{"compound": "Ba3V2S8", "space_group": "R-3m, no. 166", "system": "ISPIN = 1", "method": "DFT-PBE", "crystal density [g/cm3]": 3.70, "cohesive energy per atom [eV/atom]": 4.61}
{"compound": "FrFeF3", "space_group": "C2221", "method": "r2SCAN+U", "highest magnetic moment on any atom [μ_B]": 3.44, "μ0M [T]": 0.00, "energy by which FM order is favored over the best competing order [meV per magnetic atom]": -11}
{"compound": "rhombohedral lanthanum ferrite", "space_group": "R-3c, no. 167", "observed": "LaFeO3 (Pnma): ordered moment = 4.4 μB (for Fe, 110 K, neutron powder diffraction); LaFeO3 (orthoferrite (perovskite), Pnma): saturation magnetisation = 0.00829 T (298 K, weak net moment of canted antiferromagnet)", "method": "r2SCAN+U", "highest magnetic moment on any atom [μ_B]": 3.92, "μ0M [T]": 0.00, "energy by which FM order is favored over the best competing order [meV per magnetic atom]": -252}
{"compound": "niningerite (magnesium sulfide)", "method": "revPBE", "harmonic average of the effective mass of holes over crystal directions [m₀]": 0.506}